| formula | space group | system | functional | remark | result | observed |
|---|---|---|---|---|---|---|
| La3CTe2 | C2/c, monoclinic | - | r2SCAN+rVV10 | - | Fermi-level DOS projected onto La 5d orbitals (per eV per La atom) 0.64; Fermi-level DOS projected onto La 4f orbitals (per eV per La atom) 0.085; Fermi-level DOS projected onto C 2p orbitals (per eV per C atom) 0.14; Fermi-level DOS projected onto Te 5s orbitals (per eV per Te atom) 0.006; Fermi-level DOS projected onto Te 5p orbitals (per eV per Te atom) 0.068 | - |
| LaAu2 | P6/mmm, hexagonal | treated as non-magnetic | r2SCAN meta-GGA | - | calculated energy band gap 0.00 eV | - |
| TiSSe | I212121 | -1% uniaxial strain along [010] | GW (G0W0 from PBE) | - | calculated minimum direct band gap 2.619 eV | - |
| Nb2PtAu2 | Immm, orthorhombic | - | r2SCAN meta-GGA | - | interband ε2 at 0.5 eV 61; interband ε2 at 0.75 eV 47; interband ε2 at 1 eV 41; interband ε2 at 1.25 eV 40; interband ε2 at 1.5 eV 32; interband ε2 at 2 eV 24 | - |
| Cs2PuCl4F2 | C2/m, monoclinic | - | r2SCAN+rVV10 shifted to the HSE06 gap | - | E_onset (direct absorption, α = 1/μm) 3.33 eV; calculated absorption onset energy minus bandgap 0.18 eV; E_onset (direct absorption, α = 10/μm) 5.86 eV; α_direct at λ = 589 nm 0.00 per μm; ideal solar conversion efficiency of a 0.5 micron thick PV cell without phonon-assisted absorption 0.9 % | - |
| ZnTa2O6 (zinc tantalate) | C2/m, monoclinic | - | DFT (PBEsol) | - | cell volume per atom 12.1 Å^3/atom | ZnTa2O6 (Pbcn): volume 11.32 Å³/atom (diffraction) |
| ZrIr2Si | Cmcm, orthorhombic | - | PET-MAD-S 1.6 (machine-learned potential) | - | bulk modulus K 217 GPa | - |
| Te3SeO8(001) [P-1]/MoTe2(0001) [P6_3/mmc] junction | - | - | r2SCAN+rVV10 with HSE06 band edges | - | VBO (Te3SeO8 − MoTe2) -1.78 eV; CBO (Te3SeO8 − MoTe2) 0.925 eV | - |
| Ru2CoAl3 | Cmmm, orthorhombic | - | r2SCAN meta-GGA | - | cell volume per atom 12.7 Å^3/atom | - |
| Li2PtSn | F-43m, cubic | - | r2SCAN meta-GGA | - | cell volume per atom 15.7 Å^3/atom | - |
| beta-gallium(III) oxide | C2/m, monoclinic | N_i defect | r2SCAN with HSE06 band edges | further charges may be stable | number of unpaired electrons per defect of charge +3 0.00; number of unpaired electrons per defect of charge +2 1; number of unpaired electrons per defect of charge +1 2; number of unpaired electrons per defect of charge 0 1; number of unpaired electrons per defect of charge -1 0.00 | - |
| CsAsBrF3 | P-1, triclinic | - | r2SCAN meta-GGA | - | single-crystal elastic constant C44 5.2 GPa; single-crystal elastic constant C55 4.3 GPa; single-crystal elastic constant C66 5.7 GPa; single-crystal elastic constant C14 0.7 GPa; single-crystal elastic constant C15 -1.4 GPa; single-crystal elastic constant C16 1.2 GPa | - |
| Sr2Pt2Ge | C2/c, monoclinic | - | r2SCAN meta-GGA | - | shear elastic modulus 34 GPa; modulus of elasticity in tension 88 GPa | - |
| Zn2SnSiN4 | Pmn2_1, orthorhombic | - | r2SCAN + spin-orbit coupling | - | undoped Seebeck coefficient at 900 K -617 uV/K | - |
| Sr6Ca2N4Se | R3m, rhombohedral | +1.6% biaxial (0001) strain at constant perpendicular cell length | PET-MAD-S 1.6 (machine-learned potential) | without LO-TO splitting | top zone-centre optical mode 413 1/cm | - |
| ordered Ga0.25Al0.75P | P-43m, cubic | V_Al defect | r2SCAN with HSE06 band edges | further charges may be stable | PL FWHM (300 K, electron capture, initial charge 0) 0.24 eV | - |